Task: estimate the r²SCAN+rVV10 result for Cu2WS4 in P-42m.
Answer: Cu 3d electron count per atom (filled states) 9.6, band center ε_3d − E_VBM of occupied Cu states -2.48 eV, W 5d electron count per atom (filled states) 4.8, S 3p electron count per atom (filled states) 4.5 and band center ε_3p − E_VBM of occupied S states -3.35 eV

Q: What does HSE give for rhombohedral CrVO3 in #161?
A: The theoretical band gap is 3.0 eV.

Task: estimate the HSE result for trigonal LiTlUBr6 in #163.
Answer: theoretical Eg (direct) 2.89 eV

Q: What does r²SCAN give for PrBS3 in Pna21?
A: The high-frequency dielectric constant ε∞ is 6.08, the ionic contribution to the dielectric constant is 7.51, the index of refraction (n) is 2.47, the birefringence Δn is 0.121, the reflectivity below the band gap is 0.179 and the electronic polarizability volume is 15.6 Å³ per formula unit.

Task: estimate the GGA-PBEsol result for Mg substituting for Na in Na2SnF6 in P-31m (1 in 6).
Answer: substitutional energy 0.2 eV

Task: estimate the r²SCAN result for X2-Y2SiO5 in C2/c.
Answer: mean phonon frequency ⟨ω⟩ for Y atoms 191 cm-1, mean phonon frequency ⟨ω⟩ for Si atoms 595 cm-1 and mean phonon frequency ⟨ω⟩ for O atoms 462 cm-1

Q: What does r²SCAN give for rhombohedral ScAl7O12 in #148?
A: The ΔEf is -3.3 eV per atom.

Q: What does r²SCAN give for orthorhombic ScHf3Co2 in #26?
A: The imaginary part of the interband dielectric function at 3 eV is 20 and the imaginary part of the interband dielectric function at 5 eV is 9.3.

Task: estimate the r²SCAN result for B in place of Si at the interface of NiSi(010) on Si(001) (1.69×10¹⁴ per cm²) (remark: an idealized interface; this method failed its lab check).
Answer: n-type Schottky barrier height 0.62 eV and hole Schottky barrier height 0.16 eV

Q: What does SevenNet-l3i5 (machine-learned potential) give for monoclinic SnZnSeTe in #6?
A: The ΔEf is -0.4 eV per atom.

Q: What does r²SCAN+rVV10 give for rhombohedral zinc phosphorus triselenide (Zn2P2Se6) in #148?
A: The largest phonon frequency in the Brillouin zone is 484 cm-1, the DOS-weighted average phonon frequency ωav is 180 cm-1, the first-moment Debye temperature is 345 K, the width of the widest forbidden frequency range between phonon bands is 119 cm-1, the zero-point energy correction is 33.4 meV per atom and the cv at 298 K is 0.343 J/g·K.

Task: estimate the r²SCAN+U result for TiVF6 in R-3 (at 300 K).
Answer: phonon frequency below which 50% of the heat is carried 90 cm-1 and phonon frequency below which 90% of the heat is carried 328 cm-1

Task: estimate the r²SCAN result for hexagonal FeCoPt in #194.
Answer: magnitude of the Fe spin magnetic moment with spin-orbit coupling 3.11 μ_B, magnitude of the Co spin magnetic moment with spin-orbit coupling 1.95 μ_B, magnitude of the Pt spin magnetic moment with spin-orbit coupling 0.40 μ_B and total spin moment M_spin with spin–orbit coupling (SOC) 5.21 μB per formula unit

Task: estimate the r²SCAN+rVV10 with HSE06 band edges result for a bilayer with SnSe on top of GeBi2Te4 (remark: unreliable, as it has next to no gap; this method failed a lab check: barrier for holes).
Answer: hole barrier from GeBi2Te4 into SnSe -0.562 eV

Task: estimate the HSE result for Na2TeO3 in P21/c.
Answer: V/N 15 A^3/atom
Experiment gives it a volume of 14.67 Å³/atom (diffraction).

Task: estimate the r²SCAN result for tetragonal Sc5Co2Pt in #140.
Answer: net magnetization 0.0 μB per atom